## ReMnB in Pnma
DFT-PBE results
bulk modulus: 319 GPa

## W2Nb in I4/mmm
DFT (LDA) results
bulk modulus: 285 GPa

## TiNb2C3 in P-3m1
DFT-PBEsol results
bulk modulus: 302 GPa

## fluorite-type LuH2
DFT-PBEsol results
bulk modulus: 98 GPa

## AlH3 in R-3c, -1% biaxial strain in the (10-10) plane
DFT-PBEsol results
bulk modulus: 43 GPa
experimental value: AlH3 (R-3c): bulk modulus 45.3 GPa (powder, synchrotron X-ray diffraction in a diamond anvil cell to about 50 GPa)

## rocksalt HfN in Fm-3m
DFT-PBEsol results
bulk modulus: 294 GPa
experimental value: bulk modulus 260 GPa

## Sc2Sb in P4/nmm
DFT (r2SCAN) results
bulk modulus: 77 GPa

## EuMgGa in Pnma
DFT-PBE results
bulk modulus: 38 GPa